Calculated properties

CaFe2O2(AsO4)2 in C2/m was studied in r2SCAN+U, where its occupation n_2p per O atom equals 5.0 and its centroid of the occupied O 2p PDOS (E_VBM = 0) equals -2.69 eV.
Within r2SCAN meta-GGA, AgGaGeO4 in I-4 (calculated at 600 K) is found to have a lattice component of thermal conductivity (κ_l) of 1.3 W/(m·K), an isotopically pure κ_ph of 1.3 W/(m·K), a lattice thermal conductivity κ_L for 100 nm grains of 1.2 W/(m·K), a lattice thermal diffusivity of 0.51 mm²/s, an isochoric heat capacity Cv of 2.58 MJ/(m³ K) and a heat-capacity-weighted relative anharmonic linewidth (% of phonon frequency) of 7.3.
Within DFT (PBEsol), ScIn3AlN5 in R3m (under uniaxial strain of +3% in the [1-100] direction) is found to have a strain energy of 6.167 meV atom⁻¹ and a uniaxial stress σ (positive in tension) of 4.716 GPa.
RhSi on a Si(110) substrate, with Al segregated at the interface was studied in r2SCAN meta-GGA, where its interfacial energy equals 0.95 J m-2.
Within HSE06 hybrid DFT, Cs2TaSeCl5 in I4mm is found to have a computed energy band gap of 2.9 eV.
Within vdW-DF2, B27 TiSi (remark: without LO-TO splitting) is found to have a highest phonon wavenumber at q = 0 (without LO–TO splitting) of 416 cm⁻¹.
RbBaHgSb in F-43m was studied in DFT-LDA, where its m_e* equals 0.16 m_0.
Within r2SCAN meta-GGA, Ni3CuZn2 in P4/mmm is found to have a CIE L* of 81, a CIELAB a* of -1, a CIELAB yellow-blue coordinate b* of 12 and a colour coordinate C* (CIELAB) of 12.
Within r2SCAN meta-GGA, Ru4As6BiP in Cm is found to have a crystallographic density D_x of 8.702 g/cc, a mean NN distance of 2.466 Å, a lattice parameter a of 10.99 Å, a lattice constant b of 6.051 Å, a unit-cell edge length c of 8.298 Å and an angle β between the conventional lattice vectors a and c of 130.9 °.
Within r2SCAN+rVV10, AuSn4Te5 in I4/mmm is found to have an occupied Te 5s band center relative to the Fermi level of -11.59 eV, an occupation n_5p per Te atom of 4.3 and an occupied Te 5p band center relative to the Fermi level of -3.18 eV.
the P-4m2 AlInP2(100) [zincblende (110)]/C2/m MgMoO4(110) heterojunction was studied in r2SCAN+rVV10 with HSE06 band edges, where its valence band offset of AlInP2 with respect to MgMoO4 equals 3.66 eV and its conduction band offset of AlInP2 with respect to MgMoO4 equals 0.734 eV.
wurtzite-derived Zn3MoN4 was studied in r2SCAN meta-GGA, where its crystallographic density D_x equals 5.97 g/cc, its signed distance to the hull of all other phases (positive above) equals -128 meV atom⁻¹ and its crystal binding energy relative to isolated atoms equals 4.01 eV atom⁻¹.
InSbO4 in F-43m was studied in DFT (PBEsol), where its wavenumber of the lowest-lying optical phonon at the Brillouin zone centre (negative if imaginary) equals -121.3 cm⁻¹.
Within r2SCAN+rVV10, C16H10Fe2N2O5S in P-1 is found to have a nearest-neighbour H–C distance of 1.08 Å, a nearest-neighbour C–O distance of 1.15 Å, a nearest-neighbour N–C distance of 1.34 Å, a nearest-neighbour Fe–C distance of 1.74 Å and a nearest-neighbour C–S distance of 1.81 Å.
The 189Os Mössbauer spectrum of FrOsF6 in R-3 was studied in r2SCAN meta-GGA, where its Os IS (vs. 189Ir source) equals 0.20 mm/s.
LiGdTe2 in R-3m was studied in r2SCAN+rVV10, where its magnetic moment equals 0.0 μB/atom.
amorphous Hf65Ta35 oxide was studied in r2SCAN+rVV10 (remark: a learned potential made the glass; this method failed its lab check; its conductivities tend to be low), where its κ_AF at 600 K equals 0.976 W/(m·K).
Within r2SCAN meta-GGA, SrHf8C2N8 in P2/m is found to have a ΔH_f of -1.7 eV atom⁻¹.
Within HSE06 with spin–orbit coupling, electrons in BiMg2AlO6 in R3 is found to have a S at carrier concentration 1e+18 cm⁻³ and T = 600 K of -482 μV K⁻¹, a S at carrier concentration 1e+19 cm⁻³ and T = 600 K of -287 μV K⁻¹ and a S at carrier concentration 1e+20 cm⁻³ and T = 600 K of -118 μV K⁻¹.
Fm-3m Ag(111)/R-3m YOF(0001) was studied in r2SCAN+rVV10, where its shortest interatomic distance across the interface equals 2.69 Å and its interface dipole equals 0.594 eV.
La2Ag3GaAl4 in P-4m2 was studied in r2SCAN meta-GGA, where its nearest-neighbour Ag–Al distance equals 2.55 Å, its nearest-neighbour Ga–Al distance equals 2.64 Å and its nearest-neighbour La–Al distance equals 3.35 Å.
A K_Ba center in BaZnSnS4 in Fdd2 (8a position with (x, y, z) = (0, 0, 0.5)) was studied in r2SCAN+rVV10 with HSE06 band edges (remark: further charges may be stable), where its E(-/0) - E_VBM equals 0.60 eV and its E_CBM - E(-/0) equals 2.81 eV.
pyrochlore Y2Ti2O7 was studied in r2SCAN+D3, where its compression modulus equals 207 GPa. Experimentally, it has a bulk modulus of 170.7 GPa (single crystal, resonant ultrasound spectroscopy).
Na5CuO2Se in P4/mmm was studied in r2SCAN meta-GGA, where its energy separation between the two highest valence bands equals 0.00 eV.